TaWMo2Se8 in Imm2, #44 by LDA -> density of states within about 0.4 eV of the Fermi energy 0.279 states/eV per atom
Nb10Co2Pt3 in Pnnm, #58, neutral vacant Nb site (Va_Nb), Nb-rich by r2SCAN -> formation enthalpy 2.50 eV
Cs2PdF3Cl in Amm2, #38 by HISS -> theoretical band gap 5.05 eV
stannite-type copper cadmium tin sulphide, under an applied pressure of 3 GPa by LDA -> lowest optical phonon frequency at Γ (imaginary shown as negative) 56.26 cm⁻¹
PdF4(110) covered by SrBi2Ta2O9(110) by r2SCAN+rVV10 with HSE06 band edges -> valence band offset ΔE_v (positive if lower in the substrate) 0.66 eV, conduction band offset ΔE_c (positive if lower in the substrate) 1.44 eV
CeCuGe in P6_3/mmc, #194, +1.6% biaxial strain parallel to (0001) by PBEsol -> atomic volume 19.7 Å³/atom [measured: unstrained CeCuGe (P63/mmc): volume = 20.97 Å³/atom (diffraction)]
Sr4SeS3 in C2/m, N on S's site, site 4i at 0.25 0 0.75 by r2SCAN+rVV10 with HSE06 band edges (remark: further charges may be stable) -> zero-phonon transition energy for electron capture by the q = 0 defect 1.65 eV, structural relaxation energy after a defect of charge 0 captures an electron 0.66 eV, mean phonon energy of the q → q − 1 electron-capture transition with q = 0 20 meV, Huang–Rhys factor (lower bound) for electron capture in the 0 charge state 32.7, classical barrier for nonradiative electron capture in the 0 charge state 0.37 eV, luminescence band maximum for radiative capture of an electron by the defect with charge 0 0.99 eV
BiFeO in P2/c, #13 by r2SCAN+rVV10 -> mass per unit volume 8.45 g/cc
Pt2AuB2 in I4/mmm, #139 by r2SCAN -> resistivity–mean free path product along the worst axis 26.7 ×10⁻¹⁶ Ω m²
monoclinic GaAlO3 in C2/m, Ga vacancy by r2SCAN with HSE06 band edges -> zero-phonon transition energy for electron capture by the q = -2 defect 2.61 eV, structural relaxation energy after a defect of charge -2 captures an electron 1.26 eV, mean phonon energy of the q → q − 1 electron-capture transition with q = -2 75 meV, Huang–Rhys factor (lower bound) for electron capture in the -2 charge state 16.8, classical barrier for nonradiative electron capture in the -2 charge state 0.37 eV, luminescence band maximum for radiative capture of an electron by the defect with charge -2 1.36 eV
BaCu6Al12 in R-3m, #166 by r2SCAN -> CIELAB lightness L* 86, redness (a*) 1, b* -1, colour coordinate C* (CIELAB) 2
ZrSi2 on Cd2SeTe(001) by r2SCAN -> specific interfacial energy -0.13 J m⁻²